{"formula": "Cs3Be2PaO6", "sg": "P-3m1", "xc": "r2SCAN + spin-orbit coupling", "spin-splitting energy ΔE (VB) [meV]": 0.00, "linear spin-splitting coefficient for holes [eV Å]": 0.00, "conduction-band spin splitting Δc [meV]": 0.00, "k-linear conduction-band spin-splitting coefficient [eV Å]": 0.00}
{"formula": "Ag6AsPS8", "sg": "Pm", "xc": "HSE06", "lowest optical phonon frequency at Γ (imaginary shown as negative) [cm^-1]": 29.83}
{"formula": "trigonal La₃Pt₂NiIn₃", "sg": "#157", "case": "neutral In interstitial (Inᵢ), pure-element reservoirs, 27-atom supercell", "xc": "optB86b-vdW", "remark": "doubtful: it includes the strain energy of another functional's geometry", "formation enthalpy [eV]": 2.58}
{"formula": "cubic MgIrBi", "sg": "#216", "xc": "r2SCAN", "mean net atomic charge of Mg from Bader analysis [e]": 1.59, "mean net atomic charge of Ir from Bader analysis [e]": -1.80, "mean net atomic charge of Bi from Bader analysis [e]": 0.21}
{"formula": "beta-K2SO4-type Cs2SeO4", "sg": "Pnma", "xc": "r2SCAN+rVV10", "cell volume per atom [A^3/atom]": 21.1, "experiment": "volume 21.71 Å³/atom (diffraction)"}
{"formula": "trigonal MgYCuP₂", "sg": "#156", "xc": "PET-OMat-S (machine-learned potential)", "shear modulus (VRH average) [GPa]": 40.13, "Hill Young's modulus EH [GPa]": 100.4, "single-crystal elastic constant C11 [GPa]": 157.0, "single-crystal elastic constant C12 [GPa]": 47.21, "single-crystal elastic constant C13 [GPa]": 44.64, "single-crystal elastic constant C33 [GPa]": 68.79}
{"formula": "tetragonal SrTaRuAs₂", "sg": "#119", "xc": "r2SCAN", "interband part of Im ε(ω) at a photon energy of 3 eV": 11, "interband part of Im ε(ω) at a photon energy of 5 eV": 7.7}
{"formula": "monoclinic sodium zinc phosphate (NaZnPO₄)", "sg": "#14", "case": "Na-on-Zn antisite defect (Na_Zn)", "xc": "DD-RSH-CAM", "remark": "further charges may be stable", "(0/-1) charge transition level above the VBM [eV]": 2.93, "(0/-1) charge transition level below the CBM [eV]": 6.08}
{"formula": "zinc silicate-V", "case": "temp. 300 K", "xc": "r2SCAN", "lattice thermal conductivity κL of an individual 100 nm crystallite along the a axis [W m-1 K-1]": 4.2, "lattice thermal conductivity along the b axis within a single 100 nm grain [W m-1 K-1]": 3.5, "c-axis lattice thermal conductivity of a single 100 nm grain [W m-1 K-1]": 2.6}
{"formula": "tetragonal Rb₂CuF₅", "sg": "#123", "xc": "r2SCAN", "energy above the convex hull [meV/atom]": 0.0, "E_coh [eV/atom]": 3.67, "density [g/cm³]": 3.74}
{"formula": "orthorhombic WFeCo", "sg": "#74", "xc": "r2SCAN", "interband part of Im ε(ω) at a photon energy of 3 eV": 23, "interband part of Im ε(ω) at a photon energy of 5 eV": 11}
{"formula": "rhombohedral BaNi₃", "sg": "#166", "case": "-1.5% isotropic strain within the (0001) plane", "xc": "PBEsol", "density of states N(E) averaged over approximately EF ± 0.2 eV [states/eV per atom]": 0.878, "Fermi velocity averaged over the Fermi surface [10⁵ m/s]": 2.844, "strain energy per atom [meV/atom]": 7.079, "average in-plane stress (σxx + σyy)/2 (tensile > 0) [GPa]": -4.096}
{"formula": "BaRu2Ge2", "sg": "Fddd", "xc": "r2SCAN + spin-orbit coupling", "remark": "The undoped crystal's own electrons and holes change the coefficient by 10 μV/K or more up to 10²¹ per cm³ at 300 K, up to 10²¹ at 600 K and up to 10²¹ at 900 K, and the second set's often at heavier doping and lower temperature too. Those values hang on the overlap, and on giving electrons and holes the same relaxation time. HSE06 gives these bands no gap", "Seebeck coefficient S (undoped, DOS scattering, 300 K) [μV/K]": -5, "Seebeck coefficient S (undoped, DOS scattering, 600 K) [μV/K]": -9, "Seebeck coefficient S (undoped, DOS scattering, 900 K) [μV/K]": -6}
{"formula": "rhombohedral PbPtF₆", "sg": "#148", "xc": "DD-r2SCANH with spin-orbit coupling", "DD-r²SCANH Eg(min. direct) − Eg(fundamental) [eV]": 0.49}
{"formula": "triclinic CdSb₂H₄F₁₆", "sg": "#2", "xc": "r2SCAN+rVV10", "energy above the convex hull [meV/atom]": 0.0, "E_coh [eV/atom]": 3.55, "density [g/cm³]": 3.99, "formation energy with SOC [eV/atom]": -2.223}
{"formula": "cubic TaVWRu", "sg": "#216", "xc": "r2SCAN", "remark": "metallic, and in good metals electrons carry most of the heat", "Pugh's ductility index (B/G)": 2.14, "longitudinal speed of sound [km/s]": 5.49, "shear wave velocity [km/s]": 2.94, "mean acoustic wave velocity [km/s]": 3.29, "Debye temperature [K]": 396, "amorphous limit of the lattice thermal conductivity [W m-1 K-1]": 1.0}
{"formula": "rhombohedral NpHTeI", "sg": "#160", "xc": "r2SCAN+rVV10", "main component Vzz of the EFG tensor at I [×10²¹ V/m²]": 7.08, "asymmetry parameter η of the I EFG tensor": 0.00, "magnitude of the I quadrupole coupling constant [MHz]": 118, "highest I NQR frequency [MHz]": 35.3}
{"formula": "tetragonal Y₈Bi₇Te₉", "sg": "#115", "xc": "r2SCAN+rVV10", "net spin moment [μB/atom]": 0.00}
{"formula": "triclinic NiAlW₂O₈", "sg": "#1", "xc": "HSE06", "computed minimum direct band gap [eV]": 1.33}
{"formula": "tetragonal Ti₃Ag₂", "sg": "#139", "xc": "r2SCAN", "average Bader volume of Ti [Å^3]": 15.0, "average Bader volume of Ag [Å^3]": 20.4}
{"formula": "monoclinic Hg₂AsCl₂", "sg": "#12", "xc": "r2SCAN+rVV10", "energy above the convex hull [meV/atom]": 0.0, "E_coh [eV/atom]": 2.03, "density [g/cm³]": 7.18, "formation energy with SOC [eV/atom]": -0.597}
{"formula": "half-Heusler ScNiBi", "case": "temperature: 300, bands: hse06, carriers: holes, doping: 19", "xc": "strained cells' stresses (r2SCAN)", "P-wave modulus M as provided to AMSET [GPa]": 181}
{"formula": "rhombohedral Zn₂TeSe", "sg": "#160", "case": "Fe incorporated on the Zn sublattice (Fe_Zn), Wyckoff position 3a at (0, 0, 0), chemical potentials most favourable to the defect", "xc": "r2SCAN+rVV10 with HSE06 band edges", "E_form at the VBM (q = +1) [eV]": 0.10, "E_form at the VBM (q = 0) [eV]": 0.46, "E_form at the VBM (q = -1) [eV]": 2.08}
{"formula": "orthorhombic PdPtNi₄B₂", "sg": "#38", "case": "+1.6% isotropic strain within the (001) plane", "xc": "HSE06", "remark": "doubtful: it relaxed to a cell whose proportions differ from the given one's by over 8%", "density of states N(E) averaged over approximately EF ± 0.2 eV [states/eV per atom]": 0.334, "strain energy per atom [meV/atom]": 4.563, "average in-plane stress (σxx + σyy)/2 (tensile > 0) [GPa]": 4.277}